Simulation summary

When ScIrSi3 (I4mm) is calculated with HSE, the average volume per atom is 16.1 Å³/atom. When Al2Te5 (C2/m) is calculated with rev-vdW-DF2, the average volume per atom is 32.1 Å³/atom. When K2NiBr2Cl2 (Fmmm) is calculated with r2SCAN+U+rVV10, the average volume per atom is 30.1 Å³/atom. We ran MS2 on ErAu2 (I4/mmm) and found that its average volume per atom is 19.6 Å³/atom. When it is measured, the volume is 19.94 Å³/atom (diffraction). We ran r²SCAN on URuGa (P-62m) and found that its average volume per atom is 18.3 Å³/atom. We ran rev-vdW-DF2 on HfTi2S2Se4 (P3m1) and found that its average volume per atom is 21.7 Å³/atom. We ran r²SCAN on Cu7ZnSi2 (I4/mmm) and found that its average volume per atom is 13.0 Å³/atom. When CuInCr4Te8 (F-43m) is calculated with r2SCAN+rVV10, the average volume per atom is 26.7 Å³/atom. When CaPu(PO4)2 (C2/m) is calculated with r²SCAN, the average volume per atom is 13.5 Å³/atom. We ran r²SCAN on LaMgCuZn (F-43m) and found that its average volume per atom is 21.1 Å³/atom. When K8CaSe6 (I-42m) is calculated with r2SCAN+rVV10, the average volume per atom is 29.8 Å³/atom. When In4PAsSb2 (Amm2) is calculated with AM05, the average volume per atom is 31.3 Å³/atom. We ran HSE on Ca2AlNbO6 (I4/m) and found that its average volume per atom is 11.1 Å³/atom. When Rb4LiNp3O12 (Im-3m) is calculated with r²SCAN, the average volume per atom is 16.0 Å³/atom. We ran r²SCAN on Sc4SiPTe2 (P2/m) and found that its average volume per atom is 22.5 Å³/atom. When NaCaSb (F-43m) is calculated with LDA, the average volume per atom is 31.1 Å³/atom.